{"formula": "Zn2SnO4(001) [spinel (100)]/SiB3(100), fit 4", "xc": "r2SCAN+rVV10", "interfacial work of separation [J m⁻²]": 3.88, "minimum interfacial distance [angstrom]": 1.42}
{"formula": "dimagnesium silicide (Mg2Si)", "sg": "Fm-3m, #225", "case": "+1% uniaxial strain along [111]", "xc": "vdW-DF3-opt2", "ΔE vs. the undeformed cell [meV atom⁻¹]": 0.676, "σ_uniaxial (tensile > 0) [GPa]": 1.038}
{"formula": "Nd3SbO7", "sg": "Cmcm, #63", "xc": "r²SCAN", "ratio of bulk modulus to shear modulus": 1.79, "longitudinal wave velocity [km/s]": 5.94, "transverse elastic wave velocity vt [km/s]": 3.37, "vm [km/s]": 3.74, "Debye temperature θD [K]": 458, "κph,min [W m-1 K-1]": 1.2}
{"formula": "RuY2Ge", "sg": "Amm2, #38", "xc": "r²SCAN", "Ru-site Vzz [×10²¹ V/m²]": -7.71, "electric field gradient asymmetry η at the ruthenium nucleus": 0.64, "Ru quadrupolar coupling magnitude [MHz]": 85.8, "highest zero-field quadrupole resonance frequency of the Ru nuclei [MHz]": 24.1, "Ge-site Vzz [×10²¹ V/m²]": 1.24, "electric field gradient asymmetry η at the germanium nucleus": 0.81}
{"formula": "PtRhNiHf", "sg": "Pmmm, #47", "xc": "r²SCAN", "450 nm reflectance [%]": 61, "550 nm reflectance [%]": 55, "633 nm reflectance [%]": 53, "650 nm reflectance [%]": 53}
{"formula": "HgMgTh", "sg": "P-62m, #189", "xc": "r²SCAN", "average Th Bader charge [e]": 1.39, "average Mg Bader charge [e]": 1.37, "average Hg Bader charge [e]": -2.76}
{"formula": "LaCuGaAl2", "sg": "Imm2", "xc": "r²SCAN", "unscreened Drude plasma frequency ħω_p [eV]": 4.46, "minimum unscreened ħω_p over polarizations [eV]": 3.92, "first (lowest) plasmon energy [eV]": 13.38, "plasmonic figure of merit −ε′/ε″ at 633 nm": 0.05, "solar absorptance at zero transmittance [%]": 40, "visible light transmittance of a 10 nm film [%]": 19}
{"formula": "SC16 GaAs", "sg": "Pa-3", "case": "-3% uniaxial strain along [111]", "xc": "rSCAN", "volume per atom [Å³ per atom]": 20.8, "experimental value": "unstrained GaAs (F-43m): volume = 22.59 Å³/atom (diffraction)"}
{"formula": "GdAlO3(100) grown on SrO2(001), fit 2", "xc": "r2SCAN+rVV10 with HSE06 band edges", "remark": "4f levels left out", "valence band offset ΔEv (positive if lower in SrO2) [eV]": -0.926, "conduction band offset ΔEc (positive if lower in SrO2) [eV]": 1.21}
{"formula": "Ga3MnSc2", "sg": "P6_3/mmc, #194", "xc": "r2SCAN with spin–orbit coupling", "Sc orbital magnetic moment (spin quantization axis along c) [Bohr magnetons]": -0.001}
{"formula": "Sc10Ge3Sb3", "sg": "P-62m, #189", "xc": "r²SCAN", "Sb 5s orbital occupancy per atom": 1.5, "antimony 5s band centre (filled states only, Fermi level at zero) [eV]": -10.37, "Sb 5p orbital occupancy per atom": 3.9, "antimony 5p band centre (filled states only, Fermi level at zero) [eV]": -3.61}
{"formula": "K2BaPbBi2", "sg": "Pmc21", "xc": "r2SCAN+rVV10", "NN Pb–Bi separation [angstrom]": 3.10, "NN Ba–Bi separation [angstrom]": 3.47, "NN K–Bi separation [angstrom]": 3.51}
{"formula": "BaNb4O6(001)/CuAl(001)", "xc": "r2SCAN+rVV10", "interfacial work of separation [J m⁻²]": 1.50, "minimum interfacial distance [angstrom]": 1.88, "ΔΦ (BaNb4O6 relative to CuAl) [eV]": -0.650}
{"formula": "Y2V2O7", "sg": "P-1", "xc": "r2SCAN+U", "effective density of states in the valence band at 300 K [per cm³]": 4e+20, "VB1–VB2 splitting in the spin channel of the VBM [eV]": 0.00, "absolute energy difference between the majority- and minority-spin VBMs [eV]": 2.85}
{"formula": "Ra2InZrO6", "sg": "Fm-3m", "xc": "HSE06", "calculated energy gap for one spin direction [eV]": 6.21}
{"formula": "Sr2LuReO6", "sg": "P21/c", "xc": "HSE06", "calculated E_gap [eV]": 1.41}
{"formula": "Al3NiZr2", "sg": "R-3m, #166", "xc": "PBEsol", "rigidity modulus [GPa]": 81, "Young's modulus [GPa]": 202}
{"formula": "FeRb2Te3O12", "sg": "R-3m, #166", "xc": "r²SCAN", "Rb-site Vzz [×10²¹ V/m²]": 1.11, "electric field gradient asymmetry η at the rubidium nucleus": 0.52, "Rb quadrupolar coupling magnitude [MHz]": 3.59, "highest zero-field quadrupole resonance frequency of the Rb nuclei [MHz]": 1.87, "Fe-site Vzz [×10²¹ V/m²]": 5.17, "electric field gradient asymmetry η at the iron nucleus": 0.26}
{"formula": "D1a Cu4Ti", "xc": "r²SCAN", "E_f [eV per atom]": -0.08, "experimental value": "Cu4Ti (Pnma): formation enthalpy = -27.65 kJ/mol (calorimetry)"}
{"formula": "PdCs2ClF3", "sg": "Amm2, #38", "xc": "r2SCAN shifted to the HSE06 gap", "refractive index n along [100] at λ = 589 nm": 1.56, "refractive index along the b axis at 589 nm": 1.61, "refractive index nc at 589 nm": 1.68}
{"formula": "Pd3RuSc10", "sg": "P6_3/mmc, #194", "xc": "r²SCAN", "Ru-site Vzz [×10²¹ V/m²]": 9.05, "electric field gradient asymmetry η at the ruthenium nucleus": 0.00, "Ru quadrupolar coupling magnitude [MHz]": 101, "highest zero-field quadrupole resonance frequency of the Ru nuclei [MHz]": 30.2, "Pd-site Vzz [×10²¹ V/m²]": -6.91, "electric field gradient asymmetry η at the palladium nucleus": 0.73}
{"formula": "Ga7NiCa2", "sg": "P-4m2, #115", "xc": "r²SCAN", "unscreened Drude plasma frequency ħω_p [eV]": 4.82, "minimum unscreened ħω_p over polarizations [eV]": 3.25, "first (lowest) plasmon energy [eV]": 13.77, "solar absorptance at zero transmittance [%]": 40, "visible light transmittance of a 10 nm film [%]": 16, "width of the photon-energy range with hyperbolic dispersion [eV]": 0.00}
{"formula": "Ca3Ni7C2", "sg": "R-3m", "xc": "r²SCAN", "incompressibility [GPa]": 117}
{"formula": "Ca2BaGe4", "sg": "Immm, #71", "xc": "r²SCAN", "450 nm reflectance [%]": 43, "550 nm reflectance [%]": 38, "633 nm reflectance [%]": 36, "650 nm reflectance [%]": 34}
{"formula": "a-In–W–Mg–O (26.5 at.% In, 6 at.% W, 4.9 at.% Mg and 62.6 at.% O)", "xc": "r2SCAN+rVV10", "remark": "a learned potential made the glass; this method failed its lab check; its conductivities tend to be low", "κAF(100 K) [W m-1 K-1]": 0.403, "κAF(150 K) [W m-1 K-1]": 0.529, "κAF(200 K) [W m-1 K-1]": 0.617, "κAF(250 K) [W m-1 K-1]": 0.677, "κAF(400 K) [W m-1 K-1]": 0.771, "κAF(500 K) [W m-1 K-1]": 0.799}
{"formula": "SnSr2SeS3", "sg": "Ama2, #40", "xc": "r2SCAN+rVV10", "electron effective mass m* [m0]": 0.52}
{"formula": "Au2U", "sg": "P6/mmm, #191", "xc": "r²SCAN", "450 nm reflectance [%]": 53, "550 nm reflectance [%]": 53, "633 nm reflectance [%]": 56, "650 nm reflectance [%]": 57}
{"formula": "Fe2ZnF6", "sg": "P2_1/c, #14", "xc": "r2SCAN+U", "mean local plus induced spin moment per Fe atom [Bohr magnetons]": 4}
{"formula": "Ir3Ru2La2B4", "sg": "Fmmm, #69", "xc": "r²SCAN", "interband contribution to ε2 at 3 eV": 14, "interband contribution to ε2 at 5 eV": 9.7}
{"formula": "L12 SnNi3", "xc": "r²SCAN", "total magnetic moment per atom [Bohr magnetons per atom]": 0.00}
{"formula": "GaPd4La2Sb3", "sg": "P-4m2, #115", "xc": "r²SCAN", "average interband ε₂ between 800 and 2500 nm": 23}
{"formula": "C10H20N4O3", "sg": "P-1, #2", "xc": "r2SCAN+rVV10", "C 2p orbital occupancy per atom": 2.6, "occupied C 2p band centre relative to the VBM [eV]": -5.80, "H 1s orbital occupancy per atom": 0.6, "occupied H 1s band centre relative to the VBM [eV]": -5.79, "O 2p orbital occupancy per atom": 4.5, "occupied O 2p band centre relative to the VBM [eV]": -4.72}